DFT results

We ran hybrid DFT (HSE06) on NaCl·H2O (space group Pmma) and found that its calculated bandgap is 6.57 eV. When rhombohedral K₂NaYCl₆ (space group R3̄) is calculated with TASK, the calculated smallest valence-to-conduction band gap at the same k-point is 7.016 eV. When a hexagonal CeAgPb(101̄0) slab (space group P6₃mc) (t_film = 4.2 Å) is calculated with SCAN+rVV10, the calculated bandgap is 0.00 eV. When triclinic CrPd₆Pt₂ (space group P1̄) is calculated with DFT (r2SCAN) (remark: metallic, and in good metals electrons carry most of the heat), the B/G ratio is 3.21, the longitudinal sound velocity is 4.54 km/s, the shear-wave speed c_s is 2.13 km/s, the mean sound speed is 2.40 km/s, the Debye temperature θ_D is 290 K and the minimum lattice contribution to the thermal conductivity is 0.81 W/(m·K). When O on F's site in TeOF2 (space group P21) (site 2a at 0.3 0.08 0.17) is calculated with r²SCAN+rVV10 with HSE06 band edges, the (+/-) thermodynamic transition level above the valence band edge is 2.17 eV and the (+/-) thermodynamic transition level below the conduction band edge is 3.52 eV. When cubic Sr₂ZrGeO₆ (space group Fm3̄m) is calculated with DFT (r2SCAN), the B/G ratio is 1.69, the longitudinal sound velocity is 7.52 km/s, the shear-wave speed c_s is 4.33 km/s, the mean sound speed is 4.80 km/s, the Debye temperature θ_D is 617 K and the minimum lattice contribution to the thermal conductivity is 1.7 W/(m·K). We ran r²SCAN+D3 on cubic KTaO₃ (space group Pm3̄m) and found that its elastic constant C33 is 473 GPa, its elastic constant C44 is 108 GPa and its elastic constant C66 is 108 GPa. When it is measured, the C44 is 99 GPa (cubic perovskite, single crystal, Brillouin scattering). We ran r²SCAN+rVV10 on C38H18O12S2 (space group P-1) and found that its main component V_zz of the EFG tensor at S is -0.43 ×10²¹ V/m², its EFG asymmetry parameter η at the S site is 0.06, its magnitude of the S quadrupole coupling constant is 0.725 MHz and its highest pure quadrupole resonance frequency of sulfur is 0.363 MHz. When monoclinic Ir₃Sn₂Ge₂ (space group C2/m) is calculated with DFT (r2SCAN), the main component V_zz of the EFG tensor at Sn is 17.1 ×10²¹ V/m², the EFG asymmetry parameter η at the Sn site is 0.68, the main component V_zz of the EFG tensor at Ge is 4.39 ×10²¹ V/m², the magnitude of the Ge quadrupole coupling constant is 20.8 MHz and the highest pure quadrupole resonance frequency of germanium is 3.46 MHz. When orthorhombic Rb₃NbS₄ (space group Pnma) is calculated with r²SCAN+rVV10, the per-atom electron population of the occupied Rb(4p) states is 6.0, the occupied Rb 4p band centre relative to the VBM is -9.90 eV, the per-atom electron population of the occupied Nb(4d) states is 3.9, the per-atom electron population of the occupied S(3p) states is 4.8 and the occupied S 3p band centre relative to the VBM is -1.29 eV. We ran r²SCAN+rVV10 on monoclinic NpGeBr₆ (space group C2/m) and found that its electron m* at 11° relative to the a axis is 2.7 mₑ and its electron effective mass at 11° from the normal to the ab plane is 25 mₑ. When tetragonal Ba₅PtSe₄ (space group I4/mmm) is calculated with r²SCAN+rVV10, the per-atom electron population of the occupied Ba(5p) states is 6.0, the occupied Ba 5p band centre relative to the VBM is -11.90 eV, the per-atom electron population of the occupied Pt(5d) states is 9.7, the occupied Pt 5d band centre relative to the VBM is -0.60 eV, the per-atom electron population of the occupied Se(4p) states is 5.5 and the occupied Se 4p band centre relative to the VBM is -0.85 eV. When orthorhombic LaTiO3 (space group Pnma) is calculated with r²SCAN+U, the main component V_zz of the EFG tensor at La is -10.6 ×10²¹ V/m², the EFG asymmetry parameter η at the La site is 0.64, the magnitude of the La quadrupole coupling constant is 52.7 MHz, the highest pure quadrupole resonance frequency of lanthanum is 10.8 MHz, the main component V_zz of the EFG tensor at Ti is 5.76 ×10²¹ V/m² and the EFG asymmetry parameter η at the Ti site is 0.92. When rhombohedral KLi₂InF₆ (space group R3̄) is calculated with SevenNet-0 (machine-learned potential) (remark: without LO-TO splitting), the ω_max(Γ) is 442 cm^-1. We ran r²SCAN+U on orthorhombic CsSrFeF₆ (space group Imma) and found that its E above hull is 29 meV atom⁻¹ and its density ρ is 4.04 g/cm³. We ran DFT (r2SCAN) on stannite Cu₂MgSnSe₄ and found that its volume is 24.0 A^3/atom. When orthorhombic Sc₂CuS (space group Cmcm) is calculated with Boltzmann equation in r²SCAN (remark: without scattering by electrons; metallic, and in good metals electrons carry most of the heat; the lattice part leaves out scattering by electrons, so may be too high), the ratio of κ_L in the most conductive direction to that in the least conductive at room temperature (Boltzmann transport, r²SCAN) is 3.13, the 300 K lattice thermal conductivity (LTC) in the lowest-κ direction from r2SCAN Boltzmann transport calculations is 3.35 W/(m·K) and the directionally averaged lattice thermal conductivity κ_L at room temperature from the r2SCAN phonon BTE is 7.55 W/(m·K). We ran PET-OMat-S (machine-learned potential) on orthorhombic Sc₇InN₈ (space group Cmmm) and found that its lowest q = 0 optical phonon frequency ν_opt (minus sign if imaginary) is 144.8 cm^-1, its mean κ_lat (T = 300 K) is 13.33 W/(m·K) and its isotopically pure lattice thermal conductivity κ_pure at room temperature, averaged over x, y and z is 13.34 W/(m·K). We ran r²SCAN+rVV10 on hexagonal MoVSe₄ (space group P6̄m2) and found that its lowest q = 0 optical phonon frequency ν_opt (minus sign if imaginary) is 24.30 cm^-1. We ran DFT (r2SCAN) on Sr2CuF8 (space group C2/m) and found that its ⟨q_Bader⟩(Sr) is 1.75 e, its ⟨q_Bader⟩(Cu) is 1.69 e and its ⟨q_Bader⟩(F) is -0.65 e. When stannite Cu₂CdSnS₄ (space group I4̄2m) is calculated with hybrid DFT (HSE06), the calculated smallest valence-to-conduction band gap at the same k-point is 1.234 eV. Experiment gives it a band gap of 1.39 eV (tetragonal). When chalcopyrite CuAlSe₂ is calculated with PET-OMat-S (machine-learned potential), the lowest q = 0 optical phonon frequency ν_opt (minus sign if imaginary) is 56.81 cm^-1. We ran r²SCAN+U on a trigonal BaCaFe₄O₈(0001) slab (space group P3̄1m) (terminated by half a layer of Ca over 3 O) and found that its occupied surface-state energy referenced to the valence band top is 0.15 eV, its energy of the lowest unoccupied surface state below the CBM is 0.32 eV and its direction-averaged surface stress (tensile positive) is -1.0 N/m. When trigonal TiVN (space group P31m) (spin-orbit: if heavy) is calculated with isotropic Eliashberg theory in r²SCAN, the isotropic Migdal–Eliashberg critical temperature is 0.3 K.